## α-Hf
optB86b-vdW results
average volume per atom: 21.8 Å3/atom
experimental value: volume = 22.38 Å³/atom (diffraction)

## tetragonal RhLaAs (space group I41md)
PET-OMat-S (machine-learned potential) results
average volume per atom: 22.3 Å3/atom
experimental value: volume = 21.84 Å³/atom (diffraction)

## tetragonal Fe4MnV5 (space group P4/mmm)
DFT (r2SCAN) results
remark: doubtful
average volume per atom: 12.9 Å3/atom

## hexagonal AlZrPt2 (space group P63/mmc)
DFT (PBEsol) results
average volume per atom: 16.9 Å3/atom

## orthorhombic PtNb2Ti (space group Ama2)
r²SCAN+SOC results
average volume per atom: 16.8 Å3/atom

## hexagonal Os2B3 (space group P63/mmc)
MS-B86bl results
average volume per atom: 9.6 Å3/atom

## Ba2Sb (space group I4/mmm)
SevenNet-l3i5 (machine-learned potential) results
average volume per atom: 44.2 Å3/atom

## rhombohedral PdMnTe6 (space group R-3)
r²SCAN+rVV10 results
average volume per atom: 25.7 Å3/atom

## monoclinic AuAg2Pd3 (space group P21/m)
DFT (r2SCAN) results
average volume per atom: 16.1 Å3/atom

## monoclinic Sc8S5O7 (space group C2)
MACE-MPA-0 (machine-learned potential) results
average volume per atom: 16.3 Å3/atom

## cubic MgMnNb6 (space group Pm-3), -0.8% uniaxial strain along [111]
DFT (r2SCAN) results
average volume per atom: 17.1 Å3/atom

## orthorhombic Pd2Ta (space group Immm)
DFT (r2SCAN) results
average volume per atom: 15.5 Å3/atom
experimental value: volume = 15.36 Å³/atom (diffraction)

## monoclinic MoHf3Si2 (space group P2/m)
DFT (r2SCAN) results
average volume per atom: 17.4 Å3/atom

## trigonal Ga3Se2S (space group P3m1), at 3 GPa
HSE06+D3(BJ) results
average volume per atom: 21.1 Å3/atom

## tetragonal BeSe (space group P42/mnm)
DFT (PBEsol) results
average volume per atom: 17.8 Å3/atom

## Na2Zn2TeO6 (space group C2/m)
DFT (r2SCAN) results
average volume per atom: 12.0 Å3/atom